DFT results

r²SCAN run on K3YIn2O6 [C2/m, monoclinic] finished: electron effective mass = 0.38 m_0
r²SCAN run on Fe5RuIr6 [Immm, orthorhombic] finished: principal EFG component V_zz at the Ru site = 2.02 ×10²¹ V/m², absolute value of the nuclear quadrupole coupling constant of ruthenium = 22.5 MHz, Ru NQR frequency ν_NQR (highest line) = 6.10 MHz
r²SCAN run on Ti2P3 [R-3m] finished: E_f = -0.94 eV per atom
r²SCAN+rVV10 run on C3H6N14O2 [P-1, triclinic] finished: computed smallest direct gap = 3.65 eV
r²SCAN with HSE06's shift run on amorphous Zr52Hf26Y22 oxide (remark: a learned potential made the glass) finished: computed optical band gap (Tauc) = 5.241 eV, index of refraction (n) for 633 nm light = 2.119
r²SCAN+U run on Mg30FeGeO32 [P4/mmm, tetragonal] finished: theoretical density = 3.75 g/cm^3, E_hull (compound itself excluded from the hull) = 55 meV per atom
r²SCAN run on SrCa3Au2 [C2/m, monoclinic] finished: electronic density of states N(E_F) with SO coupling = 0.66 per eV per atom
r²SCAN+SOC run on Hg(NO3)I [Pnma] finished: valence-band spin splitting = 0.00 meV, α (VB spin splitting) = 0.00 eV Å, conduction-band spin splitting = 0.00 meV, k-linear conduction-band spin-splitting coefficient = 0.00 eV Å
GFN1-xTB (tight binding) run on InGa2N3 [P3m1], +1.2% biaxial strain in the (0001) plane finished: volume per atom = 14.5 Å³ per atom
r²SCAN+U+rVV10 run on C4H12Cu3Mo2N2O10 [P-1, triclinic] finished: C11 = 76.9 GPa, C12 = 43.6 GPa, C13 = 39.5 GPa, C22 = 89.0 GPa, C23 = 32.1 GPa, C33 = 109 GPa
r²SCAN+rVV10 with HSE06 band edges run on Pd(111) on ZrO2(110) (polar orthorhombic hafnia structure) finished: electron injection barrier = 2.85 eV
r²SCAN+rVV10 run on Li(110) on AlF3(11−20) (rhombohedral trifluoride structure) (remark: this method failed its lab check) finished: work of separation W_sep = 0.90 J m⁻², min(W_sep, 2γ_metal) = 0.90 J m⁻², contact angle θ = 50 °
r²SCAN+U run on LiEuPSe4 [Ama2, orthorhombic] finished: Néel transition temperature = 2.9 K, T_MF = 3.8 K, bandwidth of the spin-wave dispersion = 0.37 meV, maximum magnon propagation speed = 0.14 km/s, minimum spin-wave velocity = 0.12 km/s
r²SCAN run on AlGeP [P3m1, trigonal], (10-11)-oriented surface, terminated by Ge over Al, from the bulk band edges finished: valence band maximum below the vacuum level = 4.99 eV
an optimally tuned hybrid with spin-orbit coupling run on silver aluminum telluride [I-42d, tetragonal] finished: computed band gap = 2.34 eV [experiment: band gap = 2.3 eV]
r²SCAN+rVV10 with HSE06 band edges run on CdZnSe2 [Cm, monoclinic], F_Se defect, position 2a, x/a = 0.44, y/b = 0, z/c = 0.79 finished: zero-phonon line energy E_ZPL for capture of a hole by the defect with charge -1 = 1.39 eV, relaxation energy E_rel (hole capture, initial charge -1) = 0.61 eV, mean phonon energy of the q → q + 1 hole-capture transition with q = -1 = 17 meV, lower-bound Huang-Rhys factor for capture of a hole by the defect with charge -1 = 35.8, classical activation barrier to radiationless hole capture at a centre of charge -1 = 0.25 eV, emission peak energy for radiative hole capture in charge state -1 = 0.78 eV